Compound & Space group & Case & lab value & Method & Remark & Result \\
\hline
hexagonal HgLi2B2 & P63/mmc & - & - & r2SCAN+rVV10 & - & volume 13 Å³ per atom \\
hexagonal Ni15Co2Y2 & P63/mmc & - & - & DFT-r2SCAN & - & density 8.36 g/cm³; energy above competing phases 27 meV/atom; cohesive energy 4.77 eV/atom; states at Fermi level 1.03 per eV per atom \\
phase III anhydrous sodium sulfate & - & - & volume 12.57 Å³/atom (diffraction) & DFT-r2SCAN & - & volume 12 Å³ per atom \\
tetragonal AlCuNi & I4mm & - & - & PET-OMat-S (machine-learned potential) & - & volume 12 Å³ per atom \\
tetragonal barium diazenide (BaN2) & I4/mmm & - & - & r2SCAN+rVV10 & - & density 5.05 g/cm³; cohesive energy 4.66 eV/atom; states at Fermi level 0.559 per eV per atom \\
monoclinic Mg2PN3 & Cc & - & - & a fit to the RPA's screening (on r2SCAN's bands) & - & inverse range of the screening 1.39 Å⁻¹ \\
cubic ZrBa2PoO6 & Fm-3m & - & - & DFT-r2SCAN & - & density 6.95 g/cm³; cohesive energy 5.65 eV/atom \\
RhCu2Be2 & P4/mmm & - & - & DFT-r2SCAN & - & theoretical band gap 0.0 eV \\
tetragonal CoMo2 & I4/mcm & (101) surface plane, 7.4-Å-thick slab & - & DFT-PBEsol & - & mean distance to the nearest neighbour 2.413 Å; distance between the film's outermost nuclei 5.769 Å; shortest distance between two atoms 2.356 Å \\
rhombohedral TaNaN2 & R-3m & - & - & DFT-r2SCAN & - & density 8.10 g/cm³; cohesive energy 5.77 eV/atom \\
monoclinic tungsten(V) oxytribromide (WOBr3) & C2/m & - & - & DFT-r2SCAN & - & static permittivity 68 \\
hexagonal diamond Si & P63/mmc & - & Si (Fd-3m): longitudinal speed of sound 8.43 km/s (approximate), transverse speed of sound 5.32 km/s (298 K, quasi-isotropic); Si (phase not stated): Debye temperature 645 K (low temperature limit) & DFT-PBEsol & - & longitudinal speed of sound in a polycrystal 8.659 km/s; transverse speed of sound in a polycrystal 5.097 km/s; elastic Debye temperature 619.0 K \\
tetragonal SbAl & I41/amd & - & SbAl (F-43m): highest zone-centre phonon 319 cm⁻¹ (infrared reststrahlen reflectivity) & DFT-PBEsol & without LO-TO splitting & top optical phonon 201 cm⁻¹ \\
tetragonal SnGeS4 & I41/a & two-dimensional (2D) nanosheet, 3-layer slab & - & rev-vdW-DF2 & - & cleavage energy 0.4 J/m² \\
germanium-I & - & - & a = 5.65 Å (single crystal, 300 K), density 5.323 g/cm³ (at STP) & DFT-PBEsol & - & lattice constant a 5.673 Å; density 5.286 g/cm³; mean distance to the nearest neighbour 2.456 Å; shortest distance from Ge to its first shell of neighbours 2.456 Å; longest distance from Ge to its first shell of neighbours 2.456 Å \\
BaHgGe & P-6m2 & - & - & DFT-r2SCAN & - & share of sunlight that a flat surface absorbs 53 %; plasmonic quality −ε1/ε2 at 633 nm 0.38; reflectance at 633 nm 55 %; transmittance of daylight through a film 10 nm thick 41 % \\